Simulation summary

r2SCAN run on Zr₂VZnN in P4/mmm, no. 123 finished: distance to the convex hull = 45 meV/atom, cohesive energy Ec = 5.36 eV per atom, Fermi-level density of states = 0.16 per eV per atom, bare electronic specific heat coefficient γ = 1.85 mJ/(mol K²), calculated density = 6.61 g cm⁻³
PBEsol, harmonic, at constant volume run on Na₄Pd₂O in P4/nmm, no. 129 finished: harmonic Cv(298 K) from PBEsol = 163.1 J/(mol K)
r2SCAN+rVV10 run on LiSCN in Pnma, no. 62 finished: CV,m at 50 K = 15.6 J/(mol K), CV,m at 100 K = 38.8 J/(mol K), CV,m at 200 K = 62.8 J/(mol K), CV,m at 298 K = 74.4 J/(mol K), CV,m at 600 K = 87.2 J/(mol K), CV,m at 1000 K = 93.6 J/(mol K)
r2SCAN run on La3ScMg2 in Cmmm finished: distance to the convex hull = 49 meV/atom, cohesive energy Ec = 3.25 eV per atom, Fermi-level density of states = 1.24 per eV per atom, bare electronic specific heat coefficient γ = 17.46 mJ/(mol K²), calculated density = 4.47 g cm⁻³
r2SCAN+rVV10 run on Si₀.₃₆Al₀.₃₂Ti₀.₂₅P₀.₀₇O₁.₈₈ glass (remark: a learned potential made the glass) finished: S_vib at room temperature = 1.79 k_B per atom, vibrational zero-point energy = 93.8 meV/atom
PBEsol+DMFT run on Hf3V2C3N2 in I4/mmm, on the lattice of Hf3Nb2C3N2 finished: electronic specific heat coefficient = 17.26 mJ/(mol K²)
r2SCAN+DMFT at 600 K with a fixed double counting, paramagnetic run on CrB₂ in R-3m, no. 166, double counting: fixed, bands: r2scan, kelvin: 600 finished: energy gap from paramagnetic DMFT = 0.0 eV, DFT+DMFT mass enhancement factor = 1.28, DMFT Sommerfeld coefficient per mole of formula units = 3.0 mJ/(mol K²), largest screened local moment along one axis from paramagnetic DMFT = 0.32 μ_B, maximum DMFT instantaneous local moment √⟨m_z²⟩ = 1.93 μ_B; vs experiment: CrB2 (P6/mmm): band gap 0 eV (a metal, no gap), Sommerfeld coefficient 13.59 mJ/(mol K²)
r2SCAN run on LaNi₂Au₃ in P6/mmm, no. 191 finished: distance to the convex hull = 130 meV/atom, cohesive energy Ec = 4.30 eV per atom, Fermi-level density of states = 0.30 per eV per atom, bare electronic specific heat coefficient γ = 4.20 mJ/(mol K²), calculated density = 12.95 g cm⁻³, energy of formation including the spin-orbit interaction = -0.418 eV per atom
PET-MAD, harmonic, on a structure that the potential relaxed and DFT didn't run on Cu₃VO₃ in P-3, no. 147 finished: ω_upper/ω_lower of the lowest phonon gap (MLIP, 1 if none) = 1.01, EZP (ML potential) = 54.2 meV/atom, S_vib (298 K, MLIP) = 169.4 J/(mol K)
harmonic phonons (r2SCAN+U, with PBEsol+U's Born charges) run on CuCo₃O₄ in I4/mcm, no. 140 finished: ratio of upper to lower edge of the lowest phonon band gap (r2SCAN+U, 1 if no gap) = 1, vibrational zero-point energy at the r2SCAN+U level = 54.8 meV/atom, vibrational entropy at 298 K (r2SCAN+U) = 169.6 J/(mol K), vibrational heat capacity Cv at 298 K from r2SCAN+U harmonic phonons = 165.6 J/(mol K), volumetric specific heat at 298 K from r2SCAN+U harmonic phonons = 3.56 MJ/(m³·K)
r2SCAN run on BaZn(SO₄)₂ in P-3, no. 147 finished: phonon contribution to the entropy (T = 50 K) = 22 J/(mol K), phonon contribution to the entropy (T = 100 K) = 74 J/(mol K), phonon contribution to the entropy (T = 200 K) = 166 J/(mol K), phonon contribution to the entropy (T = 298 K) = 239 J/(mol K), phonon contribution to the entropy (T = 600 K) = 400 J/(mol K), phonon contribution to the entropy (T = 1000 K) = 539 J/(mol K)
r2SCAN run on Sr₂Pt₄GaSi₃ in P-4m2, no. 115 finished: distance to the convex hull = 20 meV/atom, cohesive energy Ec = 5.28 eV per atom, Fermi-level density of states = 0.50 per eV per atom, bare electronic specific heat coefficient γ = 11.8 mJ/(mol K²), calculated density = 9.89 g cm⁻³, energy of formation including the spin-orbit interaction = -0.951 eV per atom
r2SCAN run on Hf₂RhGe₂ in C2/m, no. 12 finished: distance to the convex hull = 35 meV/atom, cohesive energy Ec = 5.99 eV per atom, Fermi-level density of states = 0.36 per eV per atom, bare electronic specific heat coefficient γ = 4.20 mJ/(mol K²), calculated density = 11.65 g cm⁻³, energy of formation including the spin-orbit interaction = -0.802 eV per atom
r2SCAN run on Pd₅Al with Fe substituted for 2 of the 20 Pd atoms finished: volume change on formation from the elements = -2.21 %, ΔHf = -0.457 eV/atom
r2SCAN run on FeNiPd₄ in C2/m, no. 12 finished: distance to the convex hull = 60 meV/atom, cohesive energy Ec = 4.36 eV per atom, Fermi-level density of states = 0.77 per eV per atom, bare electronic specific heat coefficient γ = 10.86 mJ/(mol K²), calculated density = 10.71 g cm⁻³
r2SCAN run on Zr₈Bi in I4/mmm, no. 139 finished: distance to the convex hull = 41 meV/atom, cohesive energy Ec = 5.41 eV per atom, Fermi-level density of states = 1.12 per eV per atom, bare electronic specific heat coefficient γ = 23.76 mJ/(mol K²), calculated density = 7.42 g cm⁻³, energy of formation including the spin-orbit interaction = -0.090 eV per atom
r2SCAN run on Mg2HfRh3 in P-3m1 finished: distance to the convex hull = 0.0 meV/atom, cohesive energy Ec = 5.15 eV per atom, Fermi-level density of states = 0.25 per eV per atom, bare electronic specific heat coefficient γ = 3.54 mJ/(mol K²), calculated density = 9.58 g cm⁻³, energy of formation including the spin-orbit interaction = -0.803 eV per atom
PET-OMAD-S (machine-learned potential) run on cubic perovskite CsMgCl₃ finished: lowest Γ-point phonon frequency excluding acoustic modes (imaginary reported as negative) = 78.88 cm-1, coefficient of linear expansion at room temperature averaged over the three principal axes = 26.47 ppm/K, Grüneisen constant γ at room temperature = 1.776, constant-pressure heat capacity (Cp) at room temperature = 124.05 J/(mol K), absolute entropy at 298.15 K = 194.55 J/(mol K)
r2SCAN run on CaZn2N2 in P-3m1 finished: phonon contribution to the entropy (T = 50 K) = 6.0 J/(mol K), phonon contribution to the entropy (T = 100 K) = 27.0 J/(mol K), phonon contribution to the entropy (T = 200 K) = 74.0 J/(mol K), phonon contribution to the entropy (T = 298 K) = 112.0 J/(mol K), phonon contribution to the entropy (T = 600 K) = 191.0 J/(mol K), phonon contribution to the entropy (T = 1000 K) = 252.5 J/(mol K)
harmonic phonons (r2SCAN, with PBEsol+U's Born charges) run on Ba₃Mn₂O₈ in R-3m, no. 166 finished: ω_upper/ω_lower of the lowest phonon gap (r2SCAN, 1 if none) = 1.39, zero-point energy EZP from r2SCAN phonons = 59.2 meV/atom, entropy of lattice vibrations at 298 K at the r2SCAN level = 341 J/(mol K), Cv (r2SCAN, harmonic, T = 298 K) = 257 J/(mol K)
r2SCAN run on Ag5PdSn2 in I4/mmm finished: coefficient of linear expansion at room temperature averaged over the three principal axes = 22.80 ppm/K, Grüneisen constant γ at room temperature = 3.074, constant-pressure heat capacity (Cp) at room temperature = 210.08 J/(mol K), absolute entropy at 298.15 K = 372.72 J/(mol K)
r2SCAN run on SrLaMg₄Pt₂ in Amm2, no. 38 finished: distance to the convex hull = 11 meV/atom, cohesive energy Ec = 3.68 eV per atom, Fermi-level density of states = 0.58 per eV per atom, bare electronic specific heat coefficient γ = 10.88 mJ/(mol K²), calculated density = 6.19 g cm⁻³, energy of formation including the spin-orbit interaction = -0.669 eV per atom
r2SCAN run on K₃Eu(PO₄)₂ in P2₁/m, no. 11 finished: phonon contribution to the entropy (T = 50 K) = 27 J/(mol K), phonon contribution to the entropy (T = 100 K) = 95 J/(mol K), phonon contribution to the entropy (T = 200 K) = 218 J/(mol K), phonon contribution to the entropy (T = 298 K) = 312 J/(mol K), phonon contribution to the entropy (T = 600 K) = 511 J/(mol K), phonon contribution to the entropy (T = 1000 K) = 678 J/(mol K)
r2SCAN run on Hf4Ru5Al in P4/mmm finished: distance to the convex hull = 10 meV/atom, cohesive energy Ec = 6.90 eV per atom, Fermi-level density of states = 0.19 per eV per atom, bare electronic specific heat coefficient γ = 4.5 mJ/(mol K²), calculated density = 12.79 g cm⁻³, energy of formation including the spin-orbit interaction = -0.854 eV per atom
r2SCAN run on Ti3IrGa2 in P4/mmm finished: distance to the convex hull = 106 meV/atom, cohesive energy Ec = 5.05 eV per atom, Fermi-level density of states = 0.69 per eV per atom, bare electronic specific heat coefficient γ = 9.78 mJ/(mol K²), calculated density = 8.55 g cm⁻³, energy of formation including the spin-orbit interaction = -0.575 eV per atom
r2SCAN run on SmRuSi in P4/nmm finished: distance to the convex hull = 0.0 meV/atom, Fermi-level density of states = 0.72 per eV per atom, bare electronic specific heat coefficient γ = 5.10 mJ/(mol K²), calculated density = 7.75 g cm⁻³
r2SCAN run on Y₇Ni₂S₂ in Imm2, no. 44 finished: distance to the convex hull = 65 meV/atom, cohesive energy Ec = 4.92 eV per atom, Fermi-level density of states = 0.63 per eV per atom, bare electronic specific heat coefficient γ = 16.4 mJ/(mol K²), calculated density = 5.10 g cm⁻³
r2SCAN run on Ca₂Pd₂Ag in Immm, no. 71 finished: CV,m at 50 K = 53.0 J/(mol K), CV,m at 100 K = 94.5 J/(mol K), CV,m at 200 K = 115.5 J/(mol K), CV,m at 298 K = 120.5 J/(mol K), CV,m at 600 K = 123.5 J/(mol K), CV,m at 1000 K = 124.5 J/(mol K)
PBEsol run on BaSrPb in F-43m, no. 216 finished: lowest Γ-point phonon frequency excluding acoustic modes (imaginary reported as negative) = 78.63 cm-1, coefficient of linear expansion at room temperature averaged over the three principal axes = 15.65 ppm/K, Grüneisen constant γ at room temperature = 1.188, constant-pressure heat capacity (Cp) at room temperature = 75.30 J/(mol K), absolute entropy at 298.15 K = 161.94 J/(mol K)
r2SCAN run on NaZnHSe in R-3m, no. 166 finished: CV,m at 50 K = 28.8 J/(mol K), CV,m at 100 K = 54.8 J/(mol K), CV,m at 200 K = 72.0 J/(mol K), CV,m at 298 K = 80.0 J/(mol K), CV,m at 600 K = 90.4 J/(mol K), CV,m at 1000 K = 95.6 J/(mol K)
PBEsol+DMFT run on L21 VCo₂Ga finished: electronic specific heat coefficient = 36.992 mJ/(mol K²)
PBEsol+DMFT run on NiCuPb2 in P-3m1 finished: electronic specific heat coefficient = 5.584 mJ/(mol K²)